Simulation summary

According to PBEsol, Cu3RhCl6 (R3) has a volume of 21.2 Å3/atom.
According to r2SCAN, NaCuHfSeS2 (Cmcm) has a volume of 20.4 Å3/atom.
According to EAM (force field), gamma-titanium aluminide (at 6 GPa) has a volume of 16.1 Å3/atom.
According to HSE06, copper germanium sulfide (Cmc21) has a volume of 18.7 Å3/atom.
According to PET-OMAD-S (machine-learned potential), B2 cesium iodide has a volume of 45.6 Å3/atom. As measured, it has a volume of 47.62 Å³/atom (diffraction).
According to r²SCAN+rVV10, GeI2 (P63mc) has a volume of 35.5 Å3/atom. In the lab, GeI2 (P-6m2) shows a volume of 32.94 Å³/atom (diffraction).
According to PBEsol, NaCl-type yttrium arsenide has a volume of 23.7 Å3/atom. In experiments on YAs (Fm-3m), the volume is 24.21 Å³/atom (diffraction).
According to r2SCAN, LiZnSb (F-43m) has a volume of 21.3 Å3/atom.
At the r²SCAN+rVV10 level, germanium monotelluride (P63mc) shows a volume of 28.0 Å3/atom. In experiments on GeTe (Fm-3m), the volume is 26.81 Å³/atom (diffraction).
According to r²SCAN+rVV10, YSiBr (P-3m1) has a volume of 24.5 Å3/atom.
At the r²SCAN+rVV10 level, copper germanium telluride (Imm2) shows a volume of 26.4 Å3/atom.
According to PET-MAD-S 1.6+D3(BJ) (machine-learned potential), zinc blende aluminum arsenide (F-43m) (at 6 GPa) has a volume of 21.0 Å3/atom. Experiment gives AlAs (F-43m) at ambient pressure a volume of 22.67 Å³/atom (diffraction).
At the PBE level, Rh7Sb8 (C2/m) shows a volume of 20.2 Å3/atom.
At the r2SCAN level, NbCuZn6 (Fm-3m) shows a volume of 14.5 Å3/atom.
According to r²SCANh, monoclinic hafnium molybdate (C2/c) has a volume of 12.8 Å3/atom.
According to r2SCAN, YRh6SnB2 (Fm-3m) has a volume of 14.2 Å3/atom.
At the PBEsol level, D022 titanium trialuminide shows a volume of 15.6 Å3/atom.
At the rev-vdW-DF2 level, Mg3ICl5 (P31m) shows a volume of 24.9 Å3/atom.
At the r²SCAN+rVV10 level, CsRbPb2I6 (Fm-3m) shows a volume of 49.2 Å3/atom.
At the PBEsol level, zinc(II) oxide (F-43m) (under biaxial strain of +2.4% in the (001) plane) shows a volume of 11.9 Å3/atom. When unstrained ZnO (P63mc) is measured, the volume is 11.90 Å³/atom (293 K, diffraction).
According to r²SCAN+U, calcite-type cobalt(II) carbonate has a volume of 9.4 Å3/atom. When it is measured, the volume is 9.39 Å³/atom (diffraction).
At the r²SCAN+D4 level, AuAsSe (Pca21) shows a volume of 23.4 Å3/atom.
According to LDA, ZrNb2C (P63/mmc) has a volume of 15.8 Å3/atom.
At the r²SCAN+rVV10 level, TlSbSe2 (P1) shows a volume of 30.0 Å3/atom. Experiment gives TlSbSe2 (Cmmm) a volume of 28.21 Å³/atom (diffraction).